r²SCAN gives CrB-type TiB a V/N of 10.6 A^3/atom. In the lab, TiB (Pnma) shows a volume of 10.67 Å³/atom (diffraction).
r²SCAN+rVV10 gives CsIF (space group I4/mmm) a V/N of 33.1 A^3/atom.
PBE predicts that CrF₂ (space group P4/nbm) has a V/N of 19.7 A^3/atom. Experimentally, CrF2 (P21/c) has a volume of 12.96 Å³/atom (diffraction).
r²SCAN gives KNaH2 (space group P4/mmm) a V/N of 18.4 A^3/atom.
PBEsol gives chalcopyrite CuInS2 (space group I-42d) a V/N of 20.8 A^3/atom. As measured, it has a volume of 21.22 Å³/atom (diffraction).
PBEsol predicts that Sr2Ta2O7 (space group Cmc21) has a V/N of 13.9 A^3/atom. Experiment gives Sr2Ta2O7 (Cmc21) a volume of 13.84 Å³/atom (diffraction).
PBEsol predicts that BeZnS₂ (space group R3m) (+1.5% uniaxial deformation along [0001]) has a V/N of 16.8 A^3/atom.
PBE gives Zr2Re3Ru (space group P63/mmc) a V/N of 17.3 A^3/atom.
PBEsol predicts that CdCo₂Ge (space group Fm-3m) has a V/N of 12.8 A^3/atom.
PBE gives FeNi2Pt (space group Pmmm) a V/N of 12.5 A^3/atom.
r²SCAN predicts that LaCuS₂ (space group R-3m) has a V/N of 29.5 A^3/atom. As measured, LaCuS2 (P21/c) has a volume of 20.86 Å³/atom (diffraction).
MACE-MPA-0 (machine-learned potential) predicts that delta-TiH2 (space group Fm-3m) (-1.5% biaxial strain in the (001) plane) has a V/N of 7.0 A^3/atom. When unstrained TiH2 (Fm-3m) is measured, the volume is 7.42 Å³/atom (diffraction).
PBEsol gives K₄SeS (space group P4/mmm) a V/N of 34.4 A^3/atom.
r²SCAN+rVV10 predicts that Cs2Po (space group P42/mnm) has a V/N of 74.7 A^3/atom.
HSE06+D3 gives RbPS₂ (space group Imma) a V/N of 26.9 A^3/atom.
r²SCAN gives LiBaCoH₆ (space group Cm) a V/N of 11.9 A^3/atom.
r²SCAN+rVV10 predicts that Cs₂BeMn₂S₄ (space group P4₂/nnm) has a V/N of 25.0 A^3/atom.
PBE gives SrGaSiH (space group P3m1) a V/N of 19.2 A^3/atom. When it is measured, the volume is 19.00 Å³/atom (diffraction).
r²SCAN gives Zr₃TiO₈ (space group Fmm2) a V/N of 11.1 A^3/atom.
r²SCAN predicts that Zr₂InH₂ (space group I4/mmm) has a V/N of 14.2 A^3/atom.
r²SCAN gives RhBe₂ (space group I4/mmm) a V/N of 9.9 A^3/atom.
r²SCAN+rVV10 predicts that TiOS (space group P4/nmm) has a V/N of 11.7 A^3/atom.
r²SCAN predicts that KScH2O (space group P4/mmm) has a V/N of 13.7 A^3/atom.
r²SCAN gives A15 Mo3Si (space group Pm-3n) a V/N of 14.6 A^3/atom. Experimentally, it has a volume of 14.58 Å³/atom (diffraction).